CdKBr2Cl in P21/m by r²SCAN+rVV10 → density of states effective mass for electrons 0.40 m_e, effective density of states at the conduction band edge at 300 K 6.4e+18 per cm³, energy distance from the lowest conduction band to the next 0.74 eV, hole mass 5.1 m_e, hole density-of-states effective mass 7.0 m_e, VB effective density of states at 300 K 4.6e+20 per cm³
RbBi2 in Fd-3m by revPBE → longitudinal sound velocity 2.27 km/s, transverse sound velocity 1.09 km/s, T_D 107 K; vs experiment: Debye temperature = 127 K (single crystal, calorimetric, low-temperature specific heat)
ZnGeSe2 in P3m1 by r²SCAN+rVV10 → electron occupation of the 3d subshell per zinc atom 10, band center ε_3d − E_VBM of occupied Zn states -7.05 eV, electron occupation of the 4s subshell per germanium atom 1.9, band center ε_4s − E_VBM of occupied Ge states -6.90 eV, electron occupation of the 4p subshell per germanium atom 1.9, electron occupation of the 4p subshell per selenium atom 4.8
CdIn2SiAs4 in I-42m by r²SCAN+rVV10 (remark: without LO-TO splitting) → top zone-centre optical mode 377 cm⁻¹
tantalum tungsten molybdenum phosphide (TaW2MoP4) in P3m1 by optB86b-vdW → formation energy per atom -0.6 eV per atom
lithium manganese chloride (Li3Mn2Cl8) in C2/m by r²SCAN+U → 3d-projected local density of states at the Fermi level per eV per manganese atom 0.92, 3p-projected local density of states at the Fermi level per eV per chlorine atom 0.44
GaInZnTeSe3 in P1 by r²SCAN+rVV10 → c_V(298 K) 0.271 J/(g K)
Ba6In2O9 in I4/m by an optimally tuned hybrid with spin-orbit coupling → calculated energy band gap 4.5 eV
BaGd2O4 in Pnma, (001) surface, ending in O over O and Ba, from the bulk band edges by HSE06 → VBM depth below vacuum 5.6 eV
zinc manganese fluoride (ZnMn2F6) in Pnnm by r²SCAN+U → antiferromagnetic ordering temperature 16 K, MFA critical temperature T_c 38 K, Curie–Weiss temperature -36 K
AuY6Te3Se2 in C2/m by r²SCAN+rVV10 → free-carrier plasma energy without interband screening 2.39 eV, lowest of the three principal unscreened plasma energies 2.32 eV, first (lowest) plasmon energy 15.52 eV, solar absorptivity of the opaque material 58 %, visible light transmittance of a 10 nm film 53 %, width of the hyperbolic frequency range 0.00 eV
Na2Mg(SeO4)2·2H2O in P-1 by r2SCAN → ω_LO,max 3490 cm⁻¹
Fe5Rh6Cu intermetallic in Cmmm by r2SCAN → avg. Bader charge (Fe) 0.71 e, avg. Bader charge (Rh) -0.61 e, avg. Bader charge (Cu) 0.12 e
B2 RuGa in Pm-3m by r2SCAN → volume per atom 14 A^3/atom; vs experiment: volume = 13.64 Å³/atom (diffraction)
YMg11Al intermetallic in C2/m by r2SCAN → shear modulus 33.5 GPa, elastic modulus 80.1 GPa, Poisson's ratio (μ) 0.20, crystallographic density D_x 2.15 g/cm³, bulk modulus B 44.1 GPa, universal anisotropy index (5G_V/G_R + K_V/K_R − 6) 0.11
Sc4HfTiN6 in C2 by r2SCAN → volume per atom 11 A^3/atom